Compound	Space group	System	Method	Result	experimental value
CdBr2	R-3m	-	HSE06 hybrid DFT	calculated E_g (direct) 4.06 eV; calculated SOC-corrected band gap 3.89 eV; calculated direct gap E_g,dir with spin-orbit coupling included 3.89 eV	-
Mn3HTe2Br	P2221	-	HSE06+D3	calculated E_g (direct) 1.30 eV; D_calc 5.16 g/cm^3	-
Bi3CmO6	R3, #146	-	HSE06 hybrid DFT	calculated E_g (direct) 3.49 eV; calculated SOC-corrected band gap 2.71 eV	-
AgSbTe	Pnma	-	HSE06 hybrid DFT	calculated E_g (direct) 0.14 eV	-
Y6MoO12	R-3, #148	-	HSE06 hybrid DFT	calculated E_g (direct) 3.91 eV; D_calc 5.36 g/cm^3; E_compound − E_competing phases 5 meV per atom	-
Cs2Na2SnSi11As8P4	Pm, #6	-	HSE06 hybrid DFT	calculated E_g (direct) 2.07 eV	-
PbFe2Cl8	C2/m	-	HSE06 hybrid DFT	calculated E_g (direct) 3.30 eV; calculated SOC-corrected band gap 3.26 eV	-
Gd(C2O4)Cl·3H2O	P21/c, #14	-	HSE06 hybrid DFT	calculated E_g (direct) 5.08 eV	-
Rb2TlNpF8	I-4m2	-	r2SCAN meta-GGA	calculated E_g (direct) 0.82 eV; calculated SOC-corrected band gap 0.71 eV	-
palmierite-type Ba3Nb2O8	-	-	HSE06 hybrid DFT	calculated E_g (direct) 6.22 eV	-
Cs2PuBr6	Fm-3m, #225	-	HSE06 hybrid DFT	calculated E_g (direct) 2.39 eV	-
TiNbO4	I41md, #109	-	GW (G0W0 from HSE06)	calculated E_g (direct) 1.49 eV; calculated SOC-corrected band gap 1.47 eV; quasiparticle renormalization factor Z at the VBM 0.71; spectral weight of the quasiparticle peak at the CBM 0.78	-
LiCr(CO3)2	R-3, #148	-	HSE06 hybrid DFT	calculated E_g (direct) 4.93 eV	-
CuAuWTe4	Ama2, #40	-	HSE06 hybrid DFT	calculated E_g (direct) 0.99 eV	-
Zn(IO3)2	P21, #4	-	HSE06 hybrid DFT	calculated E_g (direct) 4.79 eV; calculated SOC-corrected band gap 4.70 eV; calculated direct gap E_g,dir with spin-orbit coupling included 4.72 eV	band gap = 3.9 eV (powder, optical absorption edge)
Ca3Al2O6	C2/m	-	HSE06 hybrid DFT	calculated E_g (direct) 5.36 eV	-
Ge2SbTe2	R3m	-	HSE06 hybrid DFT	calculated E_g (direct) 0.61 eV	-
CaMg5O6	C2/m, #12	-	HSE06 hybrid DFT	calculated E_g (direct) 6.21 eV	-
rhodochrosite (MnCO3)	-	-	r2SCAN0	calculated E_g (direct) 7.03 eV	-
Ba2Ti3Se8	C2/m, #12	-	HSE06 hybrid DFT	calculated E_g (direct) 1.10 eV; calculated SOC-corrected band gap 1.04 eV	-
Na2NiSnF8	Cmmm, #65	-	r2SCAN+U	calculated E_g (direct) 3.94 eV; calculated SOC-corrected band gap 3.90 eV	-
ZnTiSn(PO4)3	R3c	-	r2SCAN+U	calculated E_g (direct) 1.26 eV; calculated SOC-corrected band gap 1.27 eV	-
tetragonal scheelite BiVO4	-	geometry optimized with r2SCAN	r2SCANh	calculated E_g (direct) 3.20 eV	-
BaS2	C2/c, #15	-	HSE06 hybrid DFT	calculated E_g (direct) 2.63 eV	-
Ca3Al2N4	P212121, #19	-	HSE06 hybrid DFT	calculated E_g (direct) 3.39 eV; calculated SOC-corrected band gap 3.35 eV	-
BaCo2(AsO4)2	R-3	-	r2SCAN+U	calculated E_g (direct) 3.37 eV	-
Bi6MoO12	R-3, #148	-	HSE06 hybrid DFT	calculated E_g (direct) 2.89 eV	-
tetragonal spinel CuCr2O4	-	-	r2SCAN+U	calculated E_g (direct) 0.27 eV	-
MoBO3	R-3c, #167	-	r2SCAN+U	calculated E_g (direct) 3.82 eV	-
ordered Mg0.5Zn0.5S	I-42d, #122	-	HSE06 hybrid DFT	calculated E_g (direct) 3.88 eV; D_calc 2.99 g/cm^3; E_compound − E_competing phases 19 meV per atom	-
La3NpO8	Cmcm	-	r2SCAN meta-GGA	calculated E_g (direct) 1.13 eV; calculated SOC-corrected band gap 0.96 eV	-
CsPbAsSe3	P213, #198	-	HSE06 hybrid DFT	calculated E_g (direct) 1.82 eV; calculated SOC-corrected band gap 1.44 eV	-